According to r2SCAN meta-GGA, orthorhombic CaBe4CN2 [Amm2] has a mean atomic volume of 8.4 A^3/atom.
According to TM, tetragonal ZrGa2Al3 [P-4m2] has a mean atomic volume of 17.7 A^3/atom.
According to r2SCAN+rVV10, CuI(110) (F-43m) on top of Si(110) (Fd-3m), coincidence cell 2 has a work of separation of 1.05 J m⁻², a shortest distance across the interface of 2.31 Å and an interfacial dipole energy of -0.315 eV.
At the r2SCAN meta-GGA level, rhombohedral ZnGa4As4S [R3m] shows a K0 of 73 GPa.
At the PBEsol+DMFT level, monoclinic Ta10ZrV [C2/m] shows a maximum dynamically screened moment of a d shell in the paramagnetic state of 0.679 μ_B, a largest instantaneous d-shell magnetic moment of 1.992 μ_B and a mass enhancement m*/m of 1.091.
At the r2SCAN+rVV10 level, amorphous Sb9Se91 (remark: a learned potential made the glass) shows a static relative permittivity of 11.7.
According to r2SCAN+rVV10, hexagonal Sc2BiTe [P63/mmc] has a crystallographic density Dx of 6.78 g/cc, a cohesive energy of 4.48 eV/atom and a Fermi-level density of states of 0.654 per eV per atom.
At the r2SCAN+rVV10 level, K3NaS2 [Ibam] shows an avg. Bader vol. (K) of 23.6 Å³, an avg. Bader vol. (Na) of 9.9 Å³ and an avg. Bader vol. (S) of 46.1 Å³.
According to r2SCAN+U, YbCrTeO6 [P-31c] has a nearest-neighbour bond length d(Te–O) of 1.93 Å, a nearest-neighbour bond length d(Cr–O) of 1.98 Å and a nearest-neighbour bond length d(Yb–O) of 2.27 Å.
At the DFT (PBEsol) level, Ta4ReWMnCr [Pmm2] (3 + 3 superlattice) shows a density of states N(E) averaged over approximately EF ± 0.4 eV of 0.589 states/eV per atom.
According to the RPA on formation and cohesion (on r2SCAN's orbitals), tetragonal AgCuGa2Se4 [I-4] has an atomisation energy per atom within the random phase approximation (RPA) of 3.18 eV/atom and an ACFDT-RPA formation energy of -0.56 eV/atom.
At the r2SCAN+D3(BJ) level, cubic RaSrMgMoO6 [F-43m] (on the lattice of BaSrMgMoO6) shows a lowest ω_opt(Γ) (< 0 if imaginary) of 55.62 cm^-1, a ⟨ε∞⟩ of 4.521, a mean long-wavelength refractive index of 2.126 and a refractive index difference ne − no of 0.000.
At the r2SCAN meta-GGA level, hexagonal TiVAl [P63/mmc] shows a nearest-neighbour bond length d(V–Al) of 2.58 Å and a shortest Ti–Ti bond length of 2.71 Å.
At the HSE06 hybrid DFT level, ScAl3N4 [Amm2] (-0.8% uniaxial strain along [010]) shows a calculated lowest direct band-gap energy E_dir of 4.391 eV.
At the r2SCAN meta-GGA level, cubic ZrPtAuZn [F-43m] shows a density of electronic states at εF of 0.50 per eV per atom.
At the r2SCAN with HSE06 band edges level, fluorine replacing tellurium in tetragonal La2Ag2O2TeSe [P4mm] (remark: further charges may be stable) shows a trap level Et − Ev (+/-) of 0.79 eV and a trap depth Ec − Et (+/-) of 1.26 eV.
At the SCAN level, rhombohedral Ta2W3Mo2 [R-3m] shows a density of states N(E) averaged over approximately EF ± 0.2 eV of 0.396 states/eV per atom.
According to HSE06 hybrid DFT, monoclinic LiCeSn2Br8 [P2/m] has a calculated Eg (direct) of 3.39 eV.
At the DFT (PBEsol) level, the (11-20) surface of Cr4InAlC2 [P-6m2] (7.2 Å film) shows a density of states N(E) averaged over approximately EF ± 0.2 eV of 0.813 states/eV per atom, a spin polarization near the Fermi level of 15.28 % and a maximum site-projected spin moment of 1.964 μ_B.
At the r2SCAN meta-GGA level, Ba2GaAl2 [C2/m] shows a volume-specific absorption cross-section σ_abs/V of a small sphere in H₂O (400–700 nm) of 17 μm²/μm³ and a volume-specific absorption cross-section σ_abs/V of a small sphere in H₂O (700–1350 nm) of 7.1 μm²/μm³.
According to r2SCAN+U, o-holmium manganite (remark: 4f levels left out) has an E_above_hull of 13 meV atom⁻¹, a crystallographic density Dx of 7.93 g/cc and a total magnetic moment μ_tot excluding 4f electrons of 4 μB per formula unit.
According to r2SCAN+U, ZnMnIn2O6 [R3] has a mean atomic volume of 11.1 A^3/atom.
At the r2SCAN meta-GGA level, the (0001) surface plane of trigonal NiPt2 [P-3m1] shows a surface energy σ of 1.10 J m⁻².
According to DD-RSH-CAM, Sb on Sn's site in cubic BaSnO3 [Pm-3m] (remark: further charges may be stable) has a trap level Et − Ev (+/0) of 3.70 eV and a trap depth Ec − Et (+/0) of 0.00 eV.
According to r2SCAN meta-GGA, tetragonal CaMnGe [P4/nmm] has a largest atom-resolved magnetic moment of 3.91 μ_B, a magnetic polarization J of 0.00 T and a FM stabilisation energy against the most favourable competing order of -320 meV per magnetic atom. Experimentally, CaMnGe (P4/nmm) has an ordered moment of 3.34 μB (powder, for Mn, neutron diffraction).
At the r2SCAN+rVV10 shifted to the HSE06 gap level, CuAsS2 [Pnma] shows a na(589 nm) of 3.58, a nb(589 nm) of 3.98 and a refractive index n in the crystallographic c direction at λ = 589 nm of 3.89.
According to r2SCAN+U, orthorhombic SrMnSiO5 [Pnma] has a formation energy of -2.72 eV/atom.
At the r2SCAN meta-GGA level, Ba4YZn5 [P4/mmm] shows a free-carrier plasma energy without interband screening of 4.07 eV, a minimum unscreened plasma energy over polarizations of 2.84 eV, a lowest-energy plasmon of 8.77 eV, a negative of the ratio of the real to the imaginary part of the permittivity at 633 nm of 0.39, a solar-weighted absorptance of an optically thick sample of 37 % and a visible transmittance T_vis at a film thickness of 10 nm of 35 %.
At the r2SCAN meta-GGA level, monoclinic ScMn3P2 [C2/m] shows a nearest-neighbour bond length d(Mn–P) of 2.21 Å and a nearest-neighbour bond length d(Sc–P) of 2.73 Å.
According to r2SCAN meta-GGA, monoclinic Pd3PtAg [C2/m] has a Fermi-level DOS projected onto Pd 4d orbitals (per eV per Pd atom) of 1.12, a Fermi-level DOS projected onto Pt 5d orbitals (per eV per Pt atom) of 1.55 and a Fermi-level DOS projected onto Ag 4d orbitals (per eV per Ag atom) of 0.12.
According to r2SCAN meta-GGA, cubic Y2AuIn [Fm-3m] has a mean atomic volume of 25.0 A^3/atom.
At the DFT (PBEsol) level, tetragonal Hf2Ir2Co2ZnIn [P-4m2] shows a calculated bandgap of 0.00 eV.